Calculated properties

Calculations on tetragonal Ca₂Fe₂OS₂F₂ (No. 139) with DFT (r2SCAN) (remark: without LO-TO splitting) yield a highest phonon wavenumber at q = 0 (without LO–TO splitting) of 594 cm-1.

Calculations on half-Heusler MgPtSb (-0.5% biaxial strain in the (110) plane) with DFT (r2SCAN) (remark: without LO-TO splitting) yield a highest phonon wavenumber at q = 0 (without LO–TO splitting) of 244 cm-1.

With rVV10, we obtain for trigonal Ga₂SeS (No. 156) (+0.5% uniaxial strain along [1-100]) (remark: without LO-TO splitting) a highest phonon wavenumber at q = 0 (without LO–TO splitting) of 318 cm-1. As measured, unstrained GaSe0.5S0.5 (alloy, layered hexagonal, P63/mmc) has a highest zone-centre phonon of 340 cm⁻¹ (Raman spectroscopy).

With DFT (r2SCAN), we obtain for paracelsian-type SrGa₂Si₂O₈ (remark: without LO-TO splitting) a highest phonon wavenumber at q = 0 (without LO–TO splitting) of 1045 cm-1.

With r2SCAN+D3(BJ), we obtain for monoclinic Bi₂Sb₂SSeTe₄ (No. 8) (-1% uniaxial strain along [001]) (remark: without LO-TO splitting) a highest phonon wavenumber at q = 0 (without LO–TO splitting) of 223 cm-1.

Calculations on TeO3 (R-3c) (-1.6% biaxial strain in the (10-10) plane) with DFT (r2SCAN) (remark: without LO-TO splitting) yield a highest phonon wavenumber at q = 0 (without LO–TO splitting) of 864 cm-1.

With MACE-MPA-0 (machine-learned potential), we obtain for tetragonal Ti₅Rh₃ (No. 123) (remark: without LO-TO splitting) a highest phonon wavenumber at q = 0 (without LO–TO splitting) of 325 cm-1.

Calculations on MgSc2Fe (P4/mmm) with MACE-MPA-0 (machine-learned potential) (remark: without LO-TO splitting) yield a highest phonon wavenumber at q = 0 (without LO–TO splitting) of 245 cm-1.